The first ionization potential of the gold atom is 9.23 eV. For lanthanum, the first ionization potential is 5.58 eV.